{"formula": "RaZnAsF", "sg": "P4/nmm", "xc": "r2SCAN shifted to the HSE06 gap", "long-wavelength refractive index": 2.68, "electronic contribution to the dielectric constant": 7.16, "refractive index at 589 nm": 3.00, "Δn(λ → ∞)": 0.295, "birefringence Δn at 589 nm": 0.494, "absorption threshold for vertical transitions at α = 1 μm⁻¹ [eV]": 2.38}
{"formula": "Hg4S2SeTe", "sg": "Amm2", "case": "on the lattice of Cd4S2SeTe", "xc": "r2SCAN meta-GGA", "mean nearest-neighbour (NN) spacing [angstrom]": 2.606, "mean Hg-site bond distance (CN = 4) [angstrom]": 2.649}
{"formula": "Ca3GeO", "sg": "Imma", "case": "+2.25% biaxial strain in the (001) plane, other dimensions held", "xc": "r2SCAN meta-GGA", "calculated bandgap energy [eV]": 0.41, "observed": "Ca3GeO (Imma): optical gap = 0.8 eV (from a Tauc plot for a direct gap, at room temperature, by diffuse reflectance, on a pressed powder)"}
{"formula": "lanthanum titanium fluoride (LaTiF7)", "sg": "P2_1/c", "xc": "r2SCAN meta-GGA", "principal component of the electric field gradient at the lanthanum site [×10²¹ V/m²]": -9.51, "η_Q(La)": 0.74, "La quadrupolar coupling constant C_Q (absolute value) [MHz]": 47.4, "maximum lanthanum nuclear quadrupole resonance (NQR) frequency [MHz]": 9.57, "principal component of the electric field gradient at the titanium site [×10²¹ V/m²]": -0.46, "η_Q(Ti)": 0.53}
{"formula": "CsSmSiS4", "sg": "P212121", "case": "S vacancy, site 4a at 0.11 0.25 0.85", "xc": "r2SCAN+rVV10 with HSE06 band edges", "E_ZPL (electron capture, initial charge +1) [eV]": 2.31, "structural relaxation energy after a defect of charge +1 captures an electron [eV]": 1.00, "⟨ħω⟩ (e⁻ capture, initial q = +1) [meV]": 34, "lower bound on the HR factor for electron capture at charge +1": 29.6, "classical energy barrier to non-radiative electron capture by the defect in charge state +1 [eV]": 0.43, "PL peak position for radiative electron capture by the +1 charge state [eV]": 1.31}
{"formula": "CdIn2S4", "sg": "R3m", "case": "on the lattice of ZnIn2S4", "xc": "HSE06+D3(BJ)", "calculated E_g^dir [eV]": 0.532, "observed": "unstrained CdIn2S4 (Fd-3m): smallest direct gap = 2.62 eV (300 K, absorption)"}
{"formula": "scandium bismuth telluride (Sc4Bi3Te)", "sg": "Cmmm", "xc": "r2SCAN+rVV10", "mean phonon frequency ⟨ω⟩ for Sc atoms [1/cm]": 171, "mean phonon frequency ⟨ω⟩ for Bi atoms [1/cm]": 88, "mean phonon frequency ⟨ω⟩ for Te atoms [1/cm]": 106}
{"formula": "calcium oxide (Ca4O3)", "sg": "P4/nmm", "xc": "r2SCAN meta-GGA", "ρ [g/cm³]": 2.68, "signed distance to the hull of all other phases (positive above) [meV/atom]": 35, "cohesive energy [eV/atom]": 5.13, "N(E_F) [per eV per atom]": 0.17}
{"formula": "calcium tantalum tungsten oxide (CaTaWO6)", "sg": "P4_2nm", "xc": "r2SCAN+U", "B/G ratio": 2.32, "compressional wave velocity [km s⁻¹]": 6.31, "speed of sound (transverse waves) [km s⁻¹]": 3.30, "mean sound velocity v_m [km s⁻¹]": 3.69, "Debye temperature [K]": 474, "lower limit of lattice thermal conductivity [W m⁻¹ K⁻¹]": 1.3}
{"formula": "RbBF4", "sg": "Pnma", "case": "neutral rubidium vacancy, Rb-rich", "xc": "r2SCAN meta-GGA", "defect formation enthalpy ΔH_f [eV]": 8.44}
{"formula": "calcium bismuth oxide (CaBi2O4)", "sg": "C2/c", "xc": "HSE06 hybrid DFT", "calculated bandgap energy [eV]": 3.67}
{"formula": "orthorhombic WP2", "xc": "r2SCAN+SOC", "remark": "The undoped crystal's own electrons and holes change the coefficient by 10 μV/K or more up to 10²¹ per cm³ at 300 K, up to 10²¹ at 600 K and up to 10²¹ at 900 K, and the second set's often at heavier doping and lower temperature too. Those values hang on the overlap, and on giving electrons and holes the same relaxation time. r2SCAN can close a real gap. HSE06 gives these bands no gap", "σ/τ (undoped, 300 K) [×10¹⁸ per Ω m s]": 110, "σ/τ (undoped, 600 K) [×10¹⁸ per Ω m s]": 110, "σ/τ (undoped, 900 K) [×10¹⁸ per Ω m s]": 110}